First-principles data

BaLa2ZnS5 (#140) was studied in HSE06, where its optical dielectric constant equals 5.95, its index of refraction equals 2.44, its optical anisotropy Δn equals 0.037, its optical reflectivity at photon energies below E_g equals 0.175 and its electronic polarizability α_e equals 32.6 Å³ per formula unit. Within r2SCAN and r2SCAN+rVV10, alpha-BeCl2 is found to have an optical dielectric constant of 2.61, a lattice contribution to the permittivity ε_latt of 1.01, an index of refraction of 1.61, an optical anisotropy Δn of 0.088, an optical reflectivity at photon energies below E_g of 0.055 and an electronic polarizability α_e of 5.41 Å³ per formula unit. In experiments on BeCl2 (phase not stated), the refractive index is 1.719 (293 K). Within r2SCAN and r2SCAN+rVV10, ZnRh2Te4 (#227) is found to have an optical dielectric constant of 18.2, a lattice contribution to the permittivity ε_latt of 0.69, an index of refraction of 4.27, an optical anisotropy Δn of 0.000, an optical reflectivity at photon energies below E_g of 0.385 and an electronic polarizability α_e of 35.4 Å³ per formula unit. Within r2SCAN, AgBiCr2O8 (I-4) (remark: has imaginary modes) is found to have an optical dielectric constant of 6.81, an index of refraction of 2.61, an optical anisotropy Δn of 0.180, an optical reflectivity at photon energies below E_g of 0.199, an electronic polarizability α_e of 23.5 Å³ per formula unit and a highest polar longitudinal optical phonon frequency of 935 cm-1. Within r2SCAN, Al7BN8 (#156) is found to have an optical dielectric constant of 4.33, a lowest zone-center optical phonon frequency of 228 cm-1 and a wavenumber of the highest vibrational mode at the Brillouin zone center with TO–LO splitting of 961 cm-1. Within r2SCAN, AgNb3O8 (#72) is found to have an optical dielectric constant of 6.49, a lattice contribution to the permittivity ε_latt of 46.6, an index of refraction of 2.55, an optical anisotropy Δn of 0.105, an optical reflectivity at photon energies below E_g of 0.190 and an electronic polarizability α_e of 20.8 Å³ per formula unit. Ba2Nb2O7 (#36) was studied in r2SCAN, where its optical dielectric constant equals 4.42, its lattice contribution to the permittivity ε_latt equals 78.0, its index of refraction equals 2.10, its optical anisotropy Δn equals 0.142, its optical reflectivity at photon energies below E_g equals 0.126 and its electronic polarizability α_e equals 21.0 Å³ per formula unit. Within r2SCAN, Pb2ZrTiO6 (#99) (remark: has imaginary modes) is found to have an optical dielectric constant of 5.91, an index of refraction of 2.43, an optical anisotropy Δn of 0.065, an optical reflectivity at photon energies below E_g of 0.174, an electronic polarizability α_e of 20.3 Å³ per formula unit and a highest polar longitudinal optical phonon frequency of 830 cm-1. Experimentally, PbZr0.5Ti0.5O3 (alloy, P4mm) has a refractive index of 2.54 (film, ellipsometry at 633 nm). Experimentally, PbZr0.5Ti0.5O3 (perovskite, P4mm) has an electronic permittivity of 5.64 (film, spectroscopic ellipsometry). BaZnSiO4 (P63) was studied in HSE06, where its optical dielectric constant equals 2.89, its index of refraction equals 1.70, its optical anisotropy Δn equals 0.013, its optical reflectivity at photon energies below E_g equals 0.067 and its electronic polarizability α_e equals 9.63 Å³ per formula unit. Within r2SCAN, W11MoO36 (#47) (remark: has imaginary modes) is found to have an optical dielectric constant of 6.93, an index of refraction of 2.63, an optical anisotropy Δn of 0.168, an optical reflectivity at photon energies below E_g of 0.202, an electronic polarizability α_e of 114 Å³ per formula unit and a highest polar longitudinal optical phonon frequency of 987 cm-1. AuAl5S8 (#216) was studied in r2SCAN, where its optical dielectric constant equals 6.50, its lattice contribution to the permittivity ε_latt equals 4.79, its index of refraction equals 2.55, its optical anisotropy Δn equals 0.000, its optical reflectivity at photon energies below E_g equals 0.191 and its electronic polarizability α_e equals 39.8 Å³ per formula unit. Within HSE06, NaMg(SO4)F·2H2O (P21/m) is found to have an optical dielectric constant of 2.19, an index of refraction of 1.48, an optical anisotropy Δn of 0.022, an optical reflectivity at photon energies below E_g of 0.037 and an electronic polarizability α_e of 9.15 Å³ per formula unit. Experiment gives it a refractive index of 1.476 (uklonskovite, at 589 nm, least principal value). Within r2SCAN, MgGaON (#29) is found to have an optical dielectric constant of 4.03, a lattice contribution to the permittivity ε_latt of 3.82, an index of refraction of 2.01, an optical anisotropy Δn of 0.111, an optical reflectivity at photon energies below E_g of 0.112 and an electronic polarizability α_e of 5.62 Å³ per formula unit. OsOCl2 (#71) was studied in r2SCAN+rVV10 shifted to the HSE06 gap, where its optical dielectric constant equals 14.4, its double refraction at long wavelengths equals 3.602, its 589 nm birefringence equals 4.348, its photon energy hν at the 1 per micron onset of direct absorption equals 1.89 eV and its theoretical blueshift of the absorption onset from the bandgap equals 0.05 eV. Within r2SCAN and HSE06, HgRhF6 (#148) is found to have an optical dielectric constant of 3.04, a lattice contribution to the permittivity ε_latt of 4.16, an index of refraction of 1.74, an optical anisotropy Δn of 0.055, an optical reflectivity at photon energies below E_g of 0.073 and an electronic polarizability α_e of 10.8 Å³ per formula unit. Within HSE06, K2TiS3 (C2/c) is found to have an optical dielectric constant of 4.46, an index of refraction of 2.11, an optical anisotropy Δn of 0.514, an optical reflectivity at photon energies below E_g of 0.128 and an electronic polarizability α_e of 19.9 Å³ per formula unit. α-BiB3O6 was studied in LDA, where its optical dielectric constant equals 3.73. Experiment gives BiB3O6 (C2) an electronic permittivity of 3.3 (monoclinic, single crystal, along c, 300 K, polarized IR reflectivity). Ba2InGaS5 (#36) was studied in HSE06, where its optical dielectric constant equals 5.26, its index of refraction equals 2.29, its optical anisotropy Δn equals 0.110, its optical reflectivity at photon energies below E_g equals 0.154 and its electronic polarizability α_e equals 31.9 Å³ per formula unit. SrAgScSe3 (#11) was studied in r2SCAN, where its optical dielectric constant equals 7.24, its lattice contribution to the permittivity ε_latt equals 10.3, its index of refraction equals 2.69, its optical anisotropy Δn equals 0.243, its optical reflectivity at photon energies below E_g equals 0.210 and its electronic polarizability α_e equals 23.7 Å³ per formula unit. Within HSE06, ZnAl2TeSe3 (P1) is found to have an optical dielectric constant of 6.01, an index of refraction of 2.45, an optical anisotropy Δn of 0.021, an optical reflectivity at photon energies below E_g of 0.177 and an electronic polarizability α_e of 26.6 Å³ per formula unit. Within r2SCAN, Ca3LaP3 (#198) is found to have an optical dielectric constant of 9.25, a lattice contribution to the permittivity ε_latt of 14.9, an index of refraction of 3.04, an optical anisotropy Δn of 0.000, an optical reflectivity at photon energies below E_g of 0.255 and an electronic polarizability α_e of 30.3 Å³ per formula unit. CaNiVO(PO4)2 (Pnma) was studied in r2SCAN+U and HSE06, where its optical dielectric constant equals 3.20, its lattice contribution to the permittivity ε_latt equals 6.51, its index of refraction equals 1.79, its optical anisotropy Δn equals 0.026, its optical reflectivity at photon energies below E_g equals 0.080 and its electronic polarizability α_e equals 16.7 Å³ per formula unit. EuMg2Bi2 (P-3m1) was studied in PBEsol+U, where its optical dielectric constant equals 14.4, its lattice contribution to the permittivity ε_latt equals 6.47, its index of refraction equals 3.80, its optical anisotropy Δn equals 0.049, its optical reflectivity at photon energies below E_g equals 0.340 and its electronic polarizability α_e equals 30.0 Å³ per formula unit. double perovskite LiSm2OsO6 was studied in HSE06, where its optical dielectric constant equals 4.62, its index of refraction equals 2.15, its optical anisotropy Δn equals 0.072, its optical reflectivity at photon energies below E_g equals 0.133 and its electronic polarizability α_e equals 15.5 Å³ per formula unit.